[r2SCAN+rVV10] C15H16F3NO4 [P-1]: volume = 9.2 Å3/atom
[PET-OMat-S (machine-learned potential)] Ga4AgZnRh6 [I4/mmm]: volume = 14.3 Å3/atom
[r2SCAN+U] Cr2(PO4)Br [P21/c]: volume = 14.5 Å3/atom
[MEAM (force field)] Co2Fe3Mn [Pm]: volume = 11.5 Å3/atom
[GFN1-xTB (tight binding)] Al4P3Sb [P3m1]: volume = 22.2 Å3/atom
[AM05] Al2La2SeS3 [Pm]: volume = 21.3 Å3/atom
[MACE-MPA-0 (machine-learned potential)] Cu3Pd [P6_3/mmc]: volume = 12.9 Å3/atom [measured: Cu3Pd (P4/mmm): volume 12.50 Å³/atom (diffraction)]
[r²SCAN] niobium diantimonide [I4/mcm]: volume = 22.2 Å3/atom [measured: NbSb2 (C2/m): volume 22.25 Å³/atom (130 K, diffraction)]
[HISS] CuNi4Sc [F-43m], at p = 2 GPa: volume = 12.1 Å3/atom
[r²SCAN] In2Mg2S5 [P-3m1]: volume = 22.8 Å3/atom
[HSE] RhTiGe [P6_3/mmc]: volume = 14.4 Å3/atom
[r2SCAN+rVV10] uranium(VI) oxide [Cmcm]: volume = 14.3 Å3/atom [measured: UO3 (Pm-3m): volume 17.82 Å³/atom (diffraction)]
[GGA-PBEsol] Li4NaNBr2 [R-3m]: volume = 16.3 Å3/atom
[HSE] Al3N2As [Cmc2_1], +0.75% equibiaxial strain in (001): volume = 13.5 Å3/atom
[r²SCAN] antimony(III) sulfate [P2_1/c]: volume = 14.9 Å3/atom [measured: volume 12.96 Å³/atom (diffraction)]
[r²SCAN] Ga2Ir2Ca3 [Pbcm]: volume = 22.0 Å3/atom
[r2SCAN+U] CaMg2VO4 [R-3m]: volume = 10.6 Å3/atom
[SevenNet-0 (machine-learned potential)] Fe5Co2Pd [I-4m2], +0.5% biaxial strain in the (001) plane (remark: doubtful: it relaxed to a cell whose proportions differ from the given one's by over 8%): volume = 11.9 Å3/atom
[r²SCAN] InGa3AlAs2Sb3 [Cm], at 4.5 GPa: volume = 25.6 Å3/atom
[r²SCAN] Cu2RhMg3 [P4/mmm]: volume = 15.1 Å3/atom
[r²SCAN] SnZnCuCrVMg [C2/m]: volume = 16.0 Å3/atom
[r²SCAN] Ni2YO6 [P-31m]: volume = 10.9 Å3/atom
[r²SCAN] Pd5Cu [R32]: volume = 14.6 Å3/atom
[r²SCAN] Ga4Au3PtY2 [P-4m2]: volume = 19.3 Å3/atom
[r2SCAN+rVV10] IrH2F6 [P21/c]: volume = 10.7 Å3/atom
[r²SCAN] zirconium digermanide [Cmcm]: volume = 18.3 Å3/atom [measured: volume 17.78 Å³/atom (diffraction)]
[HISS] Bi3La4Te [P2/c], -0.5% equibiaxial strain in (100): volume = 35.7 Å3/atom
[GGA-PBEsol] MnTiO4 [P2_1/c], -2% equibiaxial strain in (001): volume = 9.5 Å3/atom
[r²SCAN] Au4MnSc [P4/mmm]: volume = 17.6 Å3/atom
[r²SCAN] Mn3Ta2Ge [P6_3/mmc]: volume = 13.9 Å3/atom
[r²SCAN] Sn3PdSr2 [Cm]: volume = 27.7 Å3/atom
[HSE] rocksalt indium monoselenide [Fm-3m], +2.25% equibiaxial strain in (001): volume = 25.6 Å3/atom